Sr2Mg4Au3Zn (P-4m2); r2SCAN; number of 5d electrons per gold atom in filled states: 9.9; barycentre of the filled part of the Au 5d band referenced to the Fermi energy: -4.91 eV; number of 3d electrons per zinc atom in filled states: 10; barycentre of the filled part of the Zn 3d band referenced to the Fermi energy: -7.53 eV
Ti2Ga (Cmcm); r2SCAN; formation energy per atom: -0.40 eV per atom [experimental value: Ti2Ga (P63/mmc): formation enthalpy -117 kJ/mol (powder, 298 K, direct synthesis calorimetry)]
P-3m1 Co2AlSi2(01-11) on F-43m GaSb(100); r2SCAN+rVV10 (remark: this method failed a lab check: work of separation); interfacial work of separation: 1.73 J/m²
BaZr(AsO4)2 (C2/m), holes; r2SCAN + SOC; peak τ-scaled power factor σS²/τ at room temperature: 13 ×10¹⁰ W/(m K² s); peak τ-scaled power factor σS²/τ at 600 K: 23 ×10¹⁰ W/(m K² s); peak τ-scaled power factor σS²/τ at 900 K: 27 ×10¹⁰ W/(m K² s)
Sc4PbC2Bi (P-6m2); r2SCAN; modulus of the bismuth nuclear quadrupole coupling e²Qq/h: 813 MHz; highest NQR transition frequency for Bi: 135 MHz
Sb0.41Te0.31Se0.28 glass; r2SCAN+rVV10 (remark: a learned potential made the glass; this method failed its lab check; its conductivities tend to be low); 600 K thermal conductivity by the Allen-Feldman (AF) method: 0.178 W/(m K)
La5Cd2Sn (I4/mcm); HSE12s; DOS near EF (about ±0.4 eV): 1.050 states/eV per atom
MnFeSi2 (Fm-3m); LDA; DOS near EF (about ±0.2 eV): 0.768 states/eV per atom; Fermi-surface average of vF: 3.306 10⁵ m/s
La2Rh4Zn3 (R-3m); r2SCAN; modulus of rigidity: 38 GPa; elastic modulus: 103 GPa
TlIrIO6 (P312); r2SCAN; in-plane (ab) electron effective mass: 3.9 m₀
Gd on ZnS (110); r2SCAN; interfacial energy: -4.33 J/m²
Ta3AlC2 MAX phase, under uniaxial strain of +1.5% in the [1-100] direction; rVV10; DOS near EF (about ±0.4 eV): 0.209 states/eV per atom